With HSE06, we obtain for Co₂PtNiAl₂ (space group P-4m2) a density of states N(E) averaged over approximately EF ± 0.4 eV of 0.370 states/eV per atom.

With r2SCAN, we obtain for BaPd(SO₄)₂ (space group C2/m) a u_rms(Ba) along a at 298 K of 0.143 angstrom, a b-axis RMS displacement of Ba at 298 K of 0.110 angstrom, a u_rms of Ba along c at 298 K of 0.116 angstrom, a u_rms(Pd) along a at 298 K of 0.128 angstrom, a b-axis RMS displacement of Pd at 298 K of 0.079 angstrom and a u_rms of Pd along c at 298 K of 0.109 angstrom.

Calculations on BaLaNO (space group R3m) (+1% isotropic strain within the (10-10) plane) with PBEsol (remark: without LO-TO splitting) yield a highest phonon wavenumber at q = 0 (without LO–TO splitting) of 445 cm-1.

With r²SCAN+U, we obtain for Ba₂Bi₂CuZnF₁₄ (space group C2/c) a size of the Bi NMR quadrupolar coupling CQ of 177 MHz, a maximum bismuth nuclear quadrupole resonance (NQR) frequency of 28.6 MHz, a Vzz at the Cu nucleus of -22.3 ×10²¹ V/m², a Cu quadrupolar asymmetry parameter ηQ of 0.15, a size of the Cu NMR quadrupolar coupling CQ of 119 MHz and a maximum copper nuclear quadrupole resonance (NQR) frequency of 59.6 MHz.

Calculations on Zn4Al3GaP4O4 (space group P1) with PBEsol (remark: doubtful) yield an average high-frequency dielectric constant of 7.769 and a long-wavelength index of refraction (isotropic average) of 2.787.

Calculations on the point defect Au_Mg (10-fold site) in BaMg₈Al₄ (space group I4/mmm) (substitution level 1/32) with MS-PBEl (remark: doubtful: it includes the strain energy of another functional's geometry) yield a substitution energy E_sub of -1.40 eV.

Calculations on ScV₂Al₄ (space group I4/mmm) with r2SCAN yield a Vzz at the Sc nucleus of 1.39 ×10²¹ V/m², a Sc quadrupolar asymmetry parameter ηQ of 0.00, a size of the Sc NMR quadrupolar coupling CQ of 7.39 MHz, a maximum scandium nuclear quadrupole resonance (NQR) frequency of 1.58 MHz, a Vzz at the V nucleus of -6.06 ×10²¹ V/m² and a V quadrupolar asymmetry parameter ηQ of 0.00.

Calculations on the point defect v_Ta[0] in LaTaN₂O (space group Pmc2₁) (40 atoms per supercell) with DD-r²SCANH (remark: doubtful: the run may have ended in a false, metastable or unconverged electronic or spin state) yield a computed maximum gap around the Fermi energy of 0.540 eV, a computed E_LUMO − E_HOMO of 0.540 eV, a cell spin magnetic moment of 1 μB and a largest local spin magnetic moment μ_spin of 0.779 μB. Experimentally, undoped LaTaN2O (monoclinic perovskite, C2/m) has a band gap of 1.95 eV (powder, UV-vis diffuse reflectance).

With PBEsol, we obtain for nickel sulphide (space group P2₁3) a shear modulus G of 32 GPa and an E of 86 GPa.

With DD-RSH-CAM, we obtain for In on Cd's site in HgCd2S3 (space group Cmc21) a (+/0) charge transition level above the VBM of 2.04 eV and a donor ionization energy (+/0) of 0.01 eV.

With r²SCAN+rVV10, we obtain for C₄H₉FNO₃P (space group P2₁2₁2₁) a formation enthalpy of -0.73 eV/atom.

Calculations on non-crystalline Al₁₄.₉Si₁₃.₃B₁₂.₁O₄₅.₄N₁₄.₃ with r²SCAN+rVV10 (remark: a learned potential made the glass) yield a compressional wave velocity of 7.30 km/s and a vT of 4.18 km/s.